Computed values

We ran DFT (LDA) on ordered InP0.2As0.8 in Imm2 (remark: doubtful: it includes the strain energy of another functional's geometry) and found that its E_form is -0.20 eV per atom.

We ran DFT-PBEsol on Sc4RhPt2Ga in R-3m and found that its E_form is -1.01 eV per atom.

When Ca1 Hf1 K2 Se4 in P2/m is calculated with DFT-HSE06, the E_form is -1.67 eV per atom.

We ran DFT-r2SCAN on Ag3 Y1 in P4/mmm (nonmagnetic calculation) and found that its E_form is -0.18 eV per atom.

In experiments on La2 O9 W2 (P-1), the formation enthalpy is -3707 kJ/mol. We ran DFT-PBEsol on La2 O9 W2 in P-1 and found that its E_form is -2.85 eV per atom.

As measured, Fe2O3 (haematite, R-3c) has a formation enthalpy of -824.2 kJ/mol (298.15 K). We ran r²SCAN+U on Fe2O3 (diiron trioxide) in Pc and found that its E_form is -1.67 eV per atom.

Measurements on AlSb (F-43m) find a formation enthalpy of -50.4 kJ/mol (zincblende, 298.15 K). When AlSb in F-43m is calculated with r²SCAN+rVV10, the E_form is -0.24 eV per atom.

When Fe2 In1 in P-3m1 is calculated with RPA@PBEsol (remark: doubtful: it includes the strain energy of another functional's geometry), the E_form is 0.13 eV per atom.

We ran PET-OMAD-S (machine-learned potential) on Ag2 Cs2 K1 Rb1 Sb2 in Pm and found that its E_form is -0.36 eV per atom.

When ordered AgTe0.5Se0.5 in P1 is calculated with r²SCAN+rVV10, the E_form is 0.00 eV per atom.

When BiMnO3 (bismuth manganese trioxide) in C2/c is calculated with SCAN, the E_form is -1.60 eV per atom.

When TiAl (P4/mmm) is measured, the formation enthalpy is -72.7 kJ/mol. When gamma titanium monoaluminide is calculated with DFT-HSE06 (remark: doubtful: it includes the strain energy of another functional's geometry), the E_form is -0.46 eV per atom.

When Eu2 Mo1 O6 V1 in P-1 is calculated with r²SCAN+U, the E_form is -2.84 eV per atom.

We ran DFT-r2SCAN on Ho2 Li3 Pm1 S6 in C2/m and found that its E_form is -2.11 eV per atom.

We ran r²SCAN+D3(BJ) on ordered CdSe0.8Te0.2 in I4/m (remark: doubtful: it includes the strain energy of another functional's geometry) and found that its E_form is -0.59 eV per atom.

We ran LAK on Ca1 P1 Pd2 Si1 in I4mm (remark: doubtful: it includes the strain energy of another functional's geometry) and found that its E_form is -0.76 eV per atom.